r2SCAN+rVV10 gives CoPt2Te4 in Fd-3m, No. 227 a magnetic moment per atom of 0.0 μ_B/atom.

r2SCAN+U gives MnO6Si2Sr in C2/c, No. 15 (absolute temperature 300 K) a phonon frequency below which 50% of the heat is carried of 84 1/cm and a phonon frequency below which 90% of the heat is carried of 410 1/cm.

r2SCAN predicts that Ca(HSeO3)2·H2O in P-1 (at 300 K) has a phonon frequency below which 50% of the heat is carried of 46 1/cm and a phonon frequency below which 90% of the heat is carried of 102 1/cm.

r2SCAN predicts that Al2CoGa in P-3m1, No. 164 has a maximum local magnetic moment of 0.37 μ_B, a volume magnetization μ_0M of 0.06 T and a magnitude of the spin polarisation P at the Fermi energy of 2 %.

r2SCAN+D4 predicts that FeGeH6O6 in P1, No. 1 (remark: in the model cell's axes, which needn't be the real crystal's) has an elastic constant C11 of 170 GPa, an elastic constant C12 of 41.3 GPa, an elastic constant C13 of 45.2 GPa, an elastic constant C33 of 186 GPa, an elastic constant C44 of 39.6 GPa and an elastic constant C66 of 42.7 GPa.

rVV10 predicts that C7H6N4O in P-1 has a calculated band-gap energy of 2.0 eV.

rVV10 predicts that a neutral Se-site vacancy (VSe) (site 2 of 9) in Hf4SSe9Ta in P1, No. 1 (calculated in a cell of 30 atoms) has an electronic density of states near the Fermi level (within about 0.4 eV) of 0.344 states/eV per atom.

r2SCAN+D3(BJ) gives C34H44 in P-1, No. 2 (under 1.5 GPa pressure) a volume of 7 Å3/atom. In the lab, C34H44 (P-1) at ambient pressure shows a volume of 8.63 Å³/atom (223 K, diffraction).

r2SCAN predicts that Fe5IrRh4 in P4/mmm, No. 123 has an abs. cross section per particle volume (small sphere in water, 400–700 nm) of 9.5 μm²/μm³ and an abs. cross section per particle volume (small sphere in water, 700–1350 nm) of 4.9 μm²/μm³.

r2SCAN + spin-orbit coupling predicts that mobile holes (h⁺) in O5SiY2 in Pnma, No. 62 has a thermoelectric power at room temperature and a carrier density of 1e+18 cm⁻³ of 754 μV K⁻¹, a thermoelectric power at room temperature and a carrier density of 1e+19 cm⁻³ of 556 μV K⁻¹, a thermoelectric power at room temperature and a carrier density of 1e+20 cm⁻³ of 358 μV K⁻¹ and a thermoelectric power at room temperature and a carrier density of 1e+21 cm⁻³ of 165 μV K⁻¹.

r2SCAN+DMFT at 600 K with U = 4.2 eV and no U on the anions, paramagnetic gives MgMo2O4 in Fd-3m (u: 4.2, double counting: following, bands: r2scan, kelvin: 600, wavelength: 633) (remark: as a metal, which may be false) a DMFT energy of the lowest plasmon for the most conductive or the average polarisation of 2.05 eV.

PBEsol predicts that ZnGaPO in Pmc21 has a ΔE_f of -0.8 eV per atom.

r2SCAN+rVV10 predicts that hexagonal ZrB2(10-11)/hexagonal Ti(0001) has a work per unit area to separate the interface into two free surfaces of 4.56 J/m2, a shortest film–substrate distance of 2.30 Å and a CPD of -0.63 eV.

r2SCAN + spin-orbit coupling predicts that electrons as charge carriers in Ag2HgSeSiTe3 in Cm, No. 8 (remark: The undoped crystal's own electrons and holes change the coefficient by 10 μV/K or more up to 10¹⁸ per cm³ at 600 K and up to 10¹⁹ at 900 K, and the second set's often at heavier doping and lower temperature too. Those values hang on the gap, and on giving electrons and holes the same relaxation time. r2SCAN usually makes a gap too narrow. HSE06 gives these bands a gap of 0.83 eV) has a maximum power factor per unit relaxation time (PF/τ) for Seebeck magnitudes ≥ 100 μV/K at room temperature of 6.1 ×10¹⁰ W/(m K² s).

r2SCAN predicts that O6PoPu2 in P-3m1, No. 164 has a volume of 13 Å3/atom.

r2SCAN predicts that AlFeRuTa in F-43m, No. 216 has a calculated band-gap energy of 0.5 eV.